Calculated properties

Formula; Space group; System; Theory; Remark; Result; measured
PdTe; R-3m; -; r2SCAN+rVV10; -; formation enthalpy -0.30 eV per atom; PdTe (kotulskite, P63/mmc): formation enthalpy = -37.7 kJ/mol (298.15 K)
scheelite-type BaMoO4; I41/a; interstitial O; r2SCAN with HSE06 band edges; -; "ZPL position for hole capture by a center of charge -1 3.21 eV; relaxation energy for hole capture in charge state -1 2.21 eV; emission maximum assuming radiative hole capture by a center of charge -1 1.00 eV; spectral width of the emission at T = 300 K (h⁺ capture, initial q = -1) 0.83 eV"; -
Ru(10-10) (P63/mmc) on top of FeAs2(010) (Pnnm); -; -; r2SCAN+rVV10; this method failed a lab check: work of separation; ideal work of separation 3.05 J m-2; -
C14H28Co3N6O20P4; P-1; neutral V_O, Wyckoff 2i, x = 0.09, y = 0.19, z = 0.85, oxygen-rich growth; r2SCAN+rVV10; -; formation energy E_f 2.05 eV; -
Al2CaO7Sb2; R32; -; r²SCAN; -; "F_vib including zero-point energy at 50 K 72 meV atom⁻¹; F_vib including zero-point energy at 100 K 70 meV atom⁻¹; F_vib including zero-point energy at 200 K 59 meV atom⁻¹; F_vib including zero-point energy at 298 K 42 meV atom⁻¹; F_vib including zero-point energy at 600 K -46 meV atom⁻¹; F_vib including zero-point energy at 1000 K -216 meV atom⁻¹"; -
Cu4Zn3Ga; P4/mmm; -; r²SCAN; -; "shortest Cu–Ga distance 2.54 Å; shortest Cu–Zn distance 2.54 Å"; -
Co2Fe8Ni; C2/m; -; r²SCAN; -; "average Bader charge of Fe 0.10 e; average Bader charge of Co -0.19 e; average Bader charge of Ni -0.41 e"; -
Ta2VF12; P-1; (011) surface, ending in F over F and F; r2SCAN+U+rVV10; -; direction-averaged surface stress (tensile positive) 0.2 N/m; -
chalcopyrite GaAs0.5P0.5; -; -; r²SCAN; -; "effective mass of holes in the a–b plane 0.39 mₑ; m_h* (∥ c) 0.40 mₑ"; -
Ag2BeGeS4; I-4; -; full matrix elements in PBEsol, on HSE06's bands; -; mobility of holes computed using the full matrix elements 18 cm²/Vs; -
Cu2NiO4Si; P2/m; ε_[001] = -1.6%, uniaxial; PBEsol; without LO-TO splitting; highest optical phonon frequency at Γ 787 1/cm; -
RuTa5(110) surface; P4/mmm; film thickness 9.1 Å; rev-vdW-DF2; -; DOS within ~0.2 eV of E_F 1.106 states/eV per atom; -
Ga2O6Sr3; I4/mmm; holes; r2SCAN+SOC; -; "Seebeck coefficient (1e+18 cm⁻³ doping, 600 K) 650 μV K⁻¹; Seebeck coefficient (1e+19 cm⁻³ doping, 600 K) 452 μV K⁻¹; Seebeck coefficient (1e+20 cm⁻³ doping, 600 K) 259 μV K⁻¹; Seebeck coefficient (1e+21 cm⁻³ doping, 600 K) 110 μV K⁻¹"; -
La2Sb(101) surface; I4/mmm; La-terminated, with La and Sb beneath; r2SCAN+rVV10; -; WF 2.82 eV; -
rock-salt LaTe; Fm-3m; -; rev-vdW-DF2; -; atomic volume 33.5 Å³ per atom; volume = 33.11 Å³/atom (diffraction)
K8Co3O8; C2/m; -; r2SCAN+U; -; "distance to the convex hull 21 meV atom⁻¹; D_calc 2.63 g cm⁻³"; -
CaCu2Pt3; P6/mmm; -; r²SCAN; -; formation enthalpy -0.56 eV per atom; -
CaCu2Zn3; P6/mmm; -; r²SCAN; -; "wavelength of the dip in R(λ) 420 nm; reflectance R(λ_dip) 35 %"; -
AlAsO4; Fd-3m; -; MACE-MPA-0 (machine-learned potential); -; K_0 183 GPa; AlAsO4 (trigonal, P3121): bulk modulus = 36 GPa
InMg2Rh; P4/mmm; -; r²SCAN; -; "zz component of the In electric-field-gradient tensor in its principal axis system 1.41 ×10²¹ V/m²; quadrupole asymmetry parameter for indium 0.00; In NQCC (absolute value) 26.2 MHz; max. NQR freq. (In) 4.37 MHz"; -
AuSn2; Pnnm; -; r²SCAN; -; "width of the energy range where the principal components of Re ε differ in sign 0.00 eV; mean imaginary dielectric constant ε₂ due to interband transitions at wavelengths of 800 to 2500 nm 31"; -
CTaZr; P3m1; -; r²SCAN; -; "interband ε_2 at 0.5 eV 21; interband ε_2 at 0.75 eV 34; interband ε_2 at 1 eV 29; interband ε_2 at 1.25 eV 27; interband ε_2 at 1.5 eV 18; interband ε_2 at 2 eV 18"; -
Cl3FMgTl2; Immm; -; r2SCAN+rVV10; -; "zz component of the Tl electric-field-gradient tensor in its principal axis system -3.53 ×10²¹ V/m²; quadrupole asymmetry parameter for thallium 0.05; zz component of the Mg electric-field-gradient tensor in its principal axis system -3.05 ×10²¹ V/m²; quadrupole asymmetry parameter for magnesium 0.27; Mg NQCC (absolute value) 14.7 MHz; max. NQR freq. (Mg) 4.34 MHz"; -
Mo2Se2Te4W; P3m1; +1% (0001) biaxial strain; r2SCAN+rVV10; without LO-TO splitting; highest optical phonon frequency at Γ 296 1/cm; -
Ca2NNbO3; Cmc21; -; r²SCAN; signs depend on the cell's orientation; "second-harmonic generation coefficient d33 -21.4 pm/V; second-harmonic generation coefficient d31 -3.93 pm/V; second-harmonic generation coefficient d32 1.99 pm/V"; -
cubic TeZn; -; [001]–[110] shear strain: +3%; r2SCAN+D3(BJ)-ATM; -; "lowest optical-branch frequency at the BZ center (negative for an imaginary mode) 177.7 1/cm; ⟨ε_∞⟩ 7.844; n_avg (long-wavelength limit, mean over directions) 2.801"; "unstrained TeZn (F-43m): electronic permittivity = 7.28; unstrained TeZn (cubic, F-43m): refractive index = 2.684 (at 10000 nm)"
La3Ni2B2N3; I4/mmm; -; r²SCAN; -; "shear modulus 72 GPa; Young's modulus E 187 GPa"; -
Bi2MgO4; C2/m; N_O, lattice site 4i, frac. coords [0.17, 0, 0.81]; HSE06; -; "(+2/+3) CTL above the VBM 1.22 eV; (+2/+3) CTL below the CBM 2.01 eV"; -
CaF3Rb; Pm-3m; -; B3LYP; -; calculated minimum direct band gap 8.85 eV; band gap = 10.9 eV
Na2S(111) (Fm-3m)/Be2C(111) (Fm-3m); -; -; r2SCAN+rVV10 with HSE06 band edges; -; "valence band lineup (Na2S measured from Be2C) -2.11 eV; conduction band lineup (Na2S measured from Be2C) -0.435 eV"; -
ordered Cd0.75Zn0.25Te; I-42m; Te_Zn; DD-RSH-CAM; further charges may be stable; "(+1/+2) CTL above the VBM 0.35 eV; (+1/+2) CTL below the CBM 1.77 eV; (0/+1) CTL above the VBM 0.64 eV; (0/+1) CTL below the CBM 1.48 eV; (-2/0) CTL above the VBM 1.58 eV; (-2/0) CTL below the CBM 0.54 eV"; -
AlCuSe4Zn2; I-42m; -; r²SCAN; -; "one-dimensional rms displacement of Cu atoms at 298 K 0.128 Å; one-dimensional rms displacement of Zn atoms at 298 K 0.111 Å; one-dimensional rms displacement of Al atoms at 298 K 0.096 Å; one-dimensional rms displacement of Se atoms at 298 K 0.094 Å"; -